Simulation summary

At the DFT-r2SCAN level, tetragonal GaFeN2 (I-42d) shows a CBM effective mass of 3.29 m_0. At the r2SCAN+rVV10 level, rhombohedral SnGeO3 (R-3) shows a CBM effective mass of 0.96 m_0. At the DFT-PBEsol level, orthorhombic HfSiO4 (Cmmm) (external pressure of 5 GPa) shows a CBM effective mass of 0.53 m_0. According to DFT-PBEsol, tetragonal PbTiO3 (P4mm) (-2% biaxial strain in the (001) plane) (remark: doubtful) has a CBM effective mass of 0.92 m_0. At the PBE+D3 level, KLaSn2O6 (I-42m) shows a CBM effective mass of 0.33 m_0. According to PBE+D3(BJ), hexagonal In4Se3S (P-6m2) has a CBM effective mass of 0.08 m_0. According to DFT-PBEsol, tetragonal Al3InP4 (P-4m2) (fixed InGa3P4 cell) has a CBM effective mass of 0.32 m_0. At the DFT-PBE level, InAlN2 (R3m) (+1.6% biaxial strain in the (0001) plane) shows a CBM effective mass of 0.13 m_0. According to r2SCAN+rVV10, monoclinic Sn2NaO2F5 (C2/m) has a CBM effective mass of 0.55 m_0. According to DFT-PBE, zinc-blende AlP (F-43m) (+2% uniaxial strain parallel to [001]) has a CBM effective mass of 0.34 m_0. At the r2SCAN+rVV10 level, hexagonal BaLiAs (P-6m2) shows a CBM effective mass of 0.22 m_0. Measurements on unstrained SiC (zincblende, F-43m) find an electron mass of 0.31 m_e. At the GFN1-xTB (tight binding) level, 3C-SiC (+1% biaxial strain in (001), no Poisson relaxation) (remark: doubtful: the result may have an error that comes from the set-up or the analysis) shows a CBM effective mass of 0.44 m_0. According to DFT-PBE, cubic BAs has a CBM effective mass of 0.29 m_0. According to DFT (LDA), rock-salt NaBr (Fm-3m) (-0.5% biaxial strain in the (110) plane) has a CBM effective mass of 0.30 m_0. At the DFT-PBE level, w-BN (P63mc) (+0.8% isotropic strain within the (11-20) plane) shows a CBM effective mass of 0.41 m_0. Experimentally, GaSb (zinc blende, F-43m) at ambient pressure has an electron mass of 0.0405 m_e. At the DFT (LDA) level, GaSb (external pressure of 2 GPa) shows a CBM effective mass of 0.02 m_0. At the GFN1-xTB (tight binding) level, tetragonal B3N2P (I-4m2) shows a CBM effective mass of 1.35 m_0. In the lab, PbS (Fm-3m) shows an electron mass of 0.16 m_e (halite, density-of-states). At the DFT-PBE level, galena (PbS) shows a CBM effective mass of 0.13 m_0. Experiment gives ZnO (P63mc) an electron mass of 0.27 m_e (wurtzite). According to RPBE, ZnO has a CBM effective mass of 0.17 m_0. According to DFT (LDA), trigonal Al2BeC2 (P-3m1) has a CBM effective mass of 0.38 m_0. When GaInP2 (alloy, F-43m) is measured, the electron mass is 0.092 m_e (film, optically detected cyclotron resonance). At the DFT-PBEsol level, CuAu-type GaInP2 (+2% isotropic strain within the (001) plane) shows a CBM effective mass of 0.07 m_0. According to DFT-r2SCAN, orthorhombic RbH (Cmcm) has a CBM effective mass of 0.47 m_0. According to DFT-PBE, rhombohedral InYN2 (R-3m) has a CBM effective mass of 0.35 m_0. According to PW91, hexagonal La2O2S (+4.5% biaxial strain in (0001), no Poisson relaxation) has a CBM effective mass of 1.02 m_0. At the LAK level, rhombohedral NbKO3 (-1.5% isotropic strain within the (0001) plane) shows a CBM effective mass of 0.99 m_0. According to DFT-r2SCAN, tetragonal ReTlO4 (I41/a) has a CBM effective mass of 1.41 m_0. According to DFT-PBEsol, tetragonal HgMgS2 (P-4m2) (+2% isotropic strain within the (001) plane) has a CBM effective mass of 0.14 m_0. At the GFN1-xTB (tight binding) level, trigonal B2NP (P3m1) (+0.75% isotropic strain within the (0001) plane) shows a CBM effective mass of 0.68 m_0. According to rev-vdW-DF2, 2H-WS2 (P63/mmc) has a CBM effective mass of 0.54 m_0. Experiment gives unstrained ZnS (P63mc) an electron mass of 0.28 m_e (experimental value quoted from Madelung's 1992 compilation). According to SCAN, wurtzite ZnS (+1.5% isotropic strain within the (10-10) plane) has a CBM effective mass of 0.19 m_0. According to mBJ, O3-NaCoO2 (R-3m) has a CBM effective mass of 1.85 m_0. According to PBE+D3, monoclinic CdCaCl4 (C2/m) has a CBM effective mass of 0.47 m_0.